First-principles data

- In4GeSb2S (I-42m, no. 121): PBEsol+D3(BJ) lowest ω_opt(Γ) (< 0 if imaginary) 35.43 cm^-1
- CaMg4Au (Pmma), (001) surface, ending in Ca over 2 Mg: r2SCAN meta-GGA work function 2.98 eV
- AgSb3S5 (C2/m, no. 12): r2SCAN meta-GGA energy above hull (E_hull) 35 meV atom⁻¹, E_coh 3.06 eV atom⁻¹, volumetric mass density 4.94 g/cc, spin-orbit-corrected formation energy per atom -0.241 eV atom⁻¹
- PtBa2O4 (Pbam, no. 55): r2SCAN+rVV10 hole effective mass (harmonic mean over directions) 2.369 m_e
- BaS2O7 (P-1), (01-1) surface, ending in O over S and 2 O, from the bulk band edges: r2SCAN meta-GGA surface ionization potential 8.82 eV
- HgCs3Br5 (Pnma, no. 62), (001) surface plane, Br termination above Br and 2 Cs: r2SCAN+rVV10 displacement of surface bromine atoms away from the middle of the slab -0.05 Å
- Al8CaSr3 (P3m1, no. 156), Sn_Al defect (site 1 of 4), on 1 of 24 sublattice sites: r2SCAN meta-GGA near-Fermi-level density of states (DOS, window half-width ≈ 0.4 eV) 0.457 states/eV per atom
- GaMg2AgTe4 (I-42m, no. 121): r2SCAN+rVV10 ab-plane hole mass 0.83 m_e, hole effective mass along the c axis 0.72 m_e
- monolayer HfS2 stacked on monolayer MoTeSe: HSE06 with r2SCAN's spin-orbit shift computed energy gap of MoTeSe 1.59 eV, computed energy gap of HfS2 2.01 eV
- CsLiCuAgBr4 (C2): r2SCAN meta-GGA me* 0.56 m_e
- BiFrTe2 (R-3m, no. 166): HSE06 hybrid DFT computed direct band gap 1.81 eV, computed fundamental gap including spin–orbit effects 0.76 eV, computed SOC-corrected minimum direct gap 0.92 eV
- Na2SrMg(PO4)2 (C2/c): r2SCAN meta-GGA energy above hull (E_hull) 0.0 meV atom⁻¹, E_coh 5.32 eV atom⁻¹, volumetric mass density 3.57 g/cc
- Ir3Cu3V2 (P-6m2, no. 187): DFT (PBEsol) lowest ω_opt(Γ) (< 0 if imaginary) 80.99 cm^-1, phonon resistivity ρph perpendicular to c at room temperature 43.86 μΩ cm, phonon-limited electrical resistivity ρc at room temperature 25.71 μΩ cm, EPC constant λ 0.352, electronic MFP λe (T = 300 K) 4.594 nm
- HgP2 (Pna21), electrons: r2SCAN + spin-orbit coupling maximum S²σ/τ at room temperature 15 ×10¹⁰ W/(m K² s), maximum S²σ/τ at 600 K 38 ×10¹⁰ W/(m K² s), maximum S²σ/τ at 900 K 62 ×10¹⁰ W/(m K² s)
- NiSnS2O8 (C2/m, no. 12): r2SCAN+U S–O nearest-neighbor distance 1.45 Å, Ni–O nearest-neighbor distance 2.01 Å, Sn–O nearest-neighbor distance 2.55 Å
- MnP-type tungsten phosphide, uniaxial [010] strain of -0.75%: r2SCAN meta-GGA mean atomic volume 14.5 Å³/atom; vs experiment: unstrained WP (Pnma): volume 14.39 Å³/atom (diffraction)
- ZnKAs (P63/mmc, no. 194), hole-type charge carriers: r2SCAN + spin-orbit coupling (remark: The undoped crystal's own electrons and holes change the coefficient by 10 μV/K or more up to 10¹⁸ per cm³ at 900 K, and the second set's often at heavier doping and lower temperature too. Those values hang on the gap, and on giving electrons and holes the same relaxation time. r2SCAN usually makes a gap too narrow. HSE06 gives these bands a gap of 1.15 eV) thermoelectric power at 600 K and a carrier density of 1e+18 cm⁻³ 529 μV K⁻¹, thermoelectric power at 600 K and a carrier density of 1e+19 cm⁻³ 338 μV K⁻¹, thermoelectric power at 600 K and a carrier density of 1e+20 cm⁻³ 185 μV K⁻¹, thermoelectric power at 600 K and a carrier density of 1e+21 cm⁻³ 76 μV K⁻¹
- Mg3Sc3Pd2Au (P-62m): PET-OMat-S (machine-learned potential) (remark: without LO-TO splitting) highest-frequency Γ mode without LO–TO splitting 294 cm^-1
- scheelite-type zirconium germanate: vdW-DF-cx elastic constant C33 321 GPa, elastic constant C44 76.6 GPa, elastic constant C66 94.7 GPa
- HgAsP (R3m, no. 160): DFT (PBEsol) enthalpy of formation 0.09 eV atom⁻¹
- GaAu2Mg (P63/mmc, no. 194), +1.5% biaxial strain parallel to (11-20): r2SCAN meta-GGA cell parameter a 4.412 Å, c 8.830 Å, volumetric mass density 11.05 g/cc, mean NN distance 2.701 Å, shortest Ga–X distance (X in the first shell) 2.639 Å, first-shell Ga bond distance (max.) 2.685 Å; vs experiment: unstrained GaAu2Mg (P63/mmc): a = 4.402, c = 8.54 Å (297 K, X-ray diffraction)
- AuFr2AsCl6 (Fm-3m, no. 225): r2SCAN+rVV10 4s orbital population per As atom (occupied states) 1.9, VBM-referenced center of mass of the occupied As 4s partial DOS -10.57 eV, 4p orbital population per As atom (occupied states) 2.3, 5d orbital population per Au atom (occupied states) 9.7, VBM-referenced center of mass of the occupied Au 5d partial DOS -2.89 eV, 3p orbital population per Cl atom (occupied states) 5.5
- tetragonal platinum(II) oxide, start: HSE06: G₀W₀@HSE06 with spin-orbit coupling G0W0 class margin 1.24 eV, E_inv (G0W0, negative for inverted bands) 1.24 eV
- CdBeS2 (I-42d): HSE06 hybrid DFT enthalpy of formation -0.94 eV atom⁻¹